Laboratory data

| formula | unit cell volume [Å³], experimental |
|---|---|
| BiC2ON9H6S (P-1, Z = 2, 298 K, diffraction) | 471 |
| GdAs (NaCl structure, Fm-3m, 8 atoms per cell) | 201 |
| C10H8I2N2Pd (C2/c, 92 atoms per cell, 293 K, diffraction) | 1210 |
| K8Si46 (Pm-3n, 54 atoms per cell, single crystal) | 1090 |
| Zn4Si2H4O10 (orthorhombic hemimorphite, Imm2, Z = 2, single crystal, single-crystal X-ray diffraction) | 459 |
| UZn4P2H6O15 (Pbcn, 112 atoms per cell, 293 K, diffraction) | 1150 |
| Cs3Sb2I9 (P-3m1, Z = 1, X-ray diffraction) | 644 |
| NaTaO3 (tetragonal perovskite, P4/mbm, P4/mbm, 10 atoms per cell, 843 K, powder neutron diffraction) | 121 |
| RbAlO2 (Fd-3m, 32 atoms per cell, diffraction) | 495 |
| ZrN (NaCl type, Fm-3m, Z = 4) | 96 |
| LaSb (rock-salt, Fm-3m, 8 atoms per cell) | 271 |
| Nd2Zn5Sn (Cmcm, 32 atoms per cell, 200 K, diffraction) | 666 |
| CON6 (Pnma, 32 atoms per cell, 150 K, diffraction) | 434 |
| Eu3Ir4Ge4 (I-43m, 22 atoms per cell, diffraction) | 449 |
| CoTe2 (CdI2 type (C6), P-3m1, 3 atoms per cell) | 67 |
| BaEr2NiO5 (Immm, 18 atoms per cell, diffraction) | 242 |
| C3HO2N7 (P21/c, 52 atoms per cell, 173 K, diffraction) | 597 |
| NiAl (B2, Pm-3m, Z = 1, kappa-iii precipitate in cast nickel-aluminium bronze) | 24 |
| FeH16C4N2Cl4 (Pccn, Z = 4, 296 K, diffraction) | 1150 |
| LaPd (Cmcm, Z = 4, Guinier powder diffraction) | 203 |
| NiTe (P63/mmc, Z = 2, 293 K) | 73 |
| Mg2Ni (hexagonal, P6222, 18 atoms per cell) | 312 |
| MnFe2O4 (jacobsite, Fd-3m, Z = 8) | 615 |
| YbCuW2O8 (P2/c, 24 atoms per cell, diffraction) | 290 |